DFT results

Crystal  Symmetry  Case  Functional  Remark  γ$_{el}$ [mJ/(mol K²)]  measured
orthorhombic RuIrCo$_6$  #25  -  PBEsol+DMFT  -  99.28  -
V2Fe  P-3m1  at 2.5 GPa  PBEsol+DMFT  -  4.575  -
orthorhombic ZrNbFe$_2$P$_2$  #31  under +3% shear between [001] and [010]  PBEsol+DMFT  -  9.930  -
V2PdAuS4  P312  -  PBEsol+DMFT  -  14.776  -
orthorhombic CrC$_4$  #58  in the unit cell of CrB$_4$  PBEsol+DMFT  -  5.785  -
cubic PdSi$_2$  #225  in the unit cell of PdAl$_2$  PBEsol+DMFT  -  2.247  -
MgLaNi2P2  P-3m1  (11-20) surface, 4.0 Å film  PBEsol+DMFT  -  6.558  -
tetragonal SrRuSi$_3$  #107  (100) facet, 4.2 Å thick film  PBEsol+DMFT  -  8.090  -
MnGa4  Im-3m  -1% biaxial strain in the (110) plane  PBEsol+DMFT  not the ground state  16.730  MnGa4 (Im-3m): Sommerfeld coefficient = 9.15 mJ/(mol K²) (at low temperatures, by relaxation calorimetry, on several crystals glued together)
tetragonal Pt$_2$NiAg  #123  (110) facet, 3.9 Å thick film  PBEsol+DMFT  -  25.308  -
tetragonal TiGeSe  #129  -  PBEsol+DMFT  -  1.443  -
orthorhombic Ca$_2$NiPtIn$_4$  #38  -  PBEsol+DMFT  -  9.504  -